| Compound | Space group | Case | Method | Result | experimental value |
|---|---|---|---|---|---|
| trigonal Co1 Cu1 Ni1 | No. 156 | - | r²SCAN | a-axis length 2.477 Å; length of lattice vector c 6.175 Å; mass density 9.169 g/cm³; average nearest-neighbour interatomic distance 2.460 Å | - |
| trigonal F6 Ga1 Pb1 Tl1 | No. 143 | - | r²SCAN | a-axis length 5.713 Å; length of lattice vector c 4.990 Å; mass density 7.009 g/cm³; average nearest-neighbour interatomic distance 2.050 Å | - |
| monoclinic Co7 V3 | No. 12 | +0.5% biaxial strain in the (100) plane | r²SCAN | a-axis length 12.71 Å; lattice parameter b 3.515 Å; length of lattice vector c 4.966 Å; mass density 8.694 g/cm³; average nearest-neighbour interatomic distance 2.421 Å; shortest center-to-vertex distance in the V coordination polyhedron 2.387 Å | - |
| hexagonal MnCoGe | P63/mmc | - | r²SCAN | a-axis length 4.068 Å; length of lattice vector c 5.324 Å; mass density 8.116 g/cm³; average nearest-neighbour interatomic distance 2.453 Å; shortest center-to-vertex distance in the Co coordination polyhedron 2.349 Å; longest Co bond length in the first coordination shell 2.700 Å | a = 4.067, c = 5.284 Å (neutron diffraction) |